Calculated properties

When open-framework elemental silicon (Si24) is calculated with r2SCAN meta-GGA, the calculated logarithmic volume derivative of the minimum direct bandgap is 0.53 eV and the bulk modulus −V(∂P/∂V) is 91.3 GPa. Experiment gives it a bulk modulus of 91 GPa (powder, synchrotron X-ray diffraction in a diamond anvil cell).
When CaLa2TiO6 (R-3) is calculated with r2SCAN meta-GGA, the calculated logarithmic volume derivative of the minimum direct bandgap is -1.12 eV and the bulk modulus −V(∂P/∂V) is 128 GPa.